Calculated properties

Q: What does DD-r²SCANH with spin-orbit coupling give for NaNbO2 [P6_3/mmc]?
A: The DD-r2SCANH minimum direct gap minus fundamental gap is 0.10 eV.

Q: What does PBE+D3(BJ) give for BiScSe2Te [R3m]?
A: The E_form is -0.96 eV per atom.

Task: estimate the PBE result for AuNb [P4/mmm].
Answer: calculated electronic band gap 0.00 eV

Task: estimate the GFN1-xTB (tight binding) result for graphite (carbon) [P6_3/mmc] (+1% biaxial strain in the (0001) plane).
Answer: average volume per atom 8.7 Å3/atom
Experiment gives unstrained C (P63/mmc) a volume of 8.82 Å³/atom (diffraction).

Task: estimate the PET-OMat-S (machine-learned potential) result for half-Heusler LiZnAs [F-43m].
Answer: direction-averaged lattice contribution to the thermal conductivity at 300 K 5.278 W m-1 K-1 and directionally averaged lattice thermal conductivity at 300 K without isotope scattering 5.406 W m-1 K-1

Task: estimate the r²SCAN result for UNiAs2 [P4/nmm].
Answer: E_form -0.77 eV per atom

Q: What does r²SCAN+rVV10 give for Br4FNb [I4/m]?
A: The average volume per atom is 27.9 Å3/atom.

Q: What does HSEsol give for BaNaP [P-62m]?
A: The magnetic moment is 0.00 μB per atom.